Calculated properties

Formula; Space group; System; Theory; Result; measured
vacancy-ordered double perovskite potassium hexaiodoplatinate(IV); No. 225; -; PBE; formation energy -0.75 eV per atom; -
HoCo2Ge2; No. 139; -; PBE; compression modulus 132 GPa; -
fluorite calcium fluoride; -; biaxially strained by -0.5% in the (001) plane; PET-OMat-S (machine-learned potential); average volume per atom 13.9 Å³ per atom; unstrained CaF2 (Fm-3m): volume 13.59 Å³/atom (diffraction)
LiAg; I41/amd; -; optB86b-vdW; average volume per atom 15.9 Å³ per atom; LiAg (Pm-3m): volume 15.90 Å³/atom (diffraction)
Na2MgNi3O8; No. 166; -; r²SCAN+U; net magnetization 0.00 Bohr magnetons per atom; -
cubic Rb2KLuF6; -; -; HSE06; calculated band gap 7.98 eV; -
LiTlPdF6; No. 163; -; r²SCAN; average volume per atom 12.8 Å³ per atom; -
Ga3AlSb4; No. 121; -; HSE06; calculated direct gap Eg^dir 1.15 eV; -
Rb2NaTlCl6; No. 225; -; HSE06; calculated direct gap Eg^dir 3.24 eV; -
ZrRuN; No. 129; -; r²SCAN; formation energy -0.02 eV per atom; -
fluorite-type platinum dialuminide; -; biaxially strained by +2.4% in the (110) plane; EAM (force field); average volume per atom 16.9 Å³ per atom; unstrained PtAl2 (Fm-3m): volume 17.20 Å³/atom (diffraction)
LiLaSnGe; Cmcm; -; r²SCAN; "mass density 6.13 g/cc; energy above the convex hull of competing phases 9 meV per atom; cohesive energy per atom 3.90 eV per atom; DOS at the Fermi level 0.25 per eV per atom"; -
3R-tungsten diselenide; No. 160; -; HSE06; calculated band gap 1.54 eV; WSe2 (2H): band gap 1.2 eV (indirect, bulk)
Li2Ni2O3; No. 47; -; r²SCAN; formation energy -1.43 eV per atom; -
Cd3Se2Te; No. 36; (110)-oriented surface, t_film = 4.3 Å; PBEsol; VBM depth below vacuum 5.81 eV; -
Sn2ClF7; No. 99; -; r²SCAN+rVV10; "mass density 4.29 g/cc; energy above the convex hull of competing phases 19 meV per atom; cohesive energy per atom 3.92 eV per atom"; -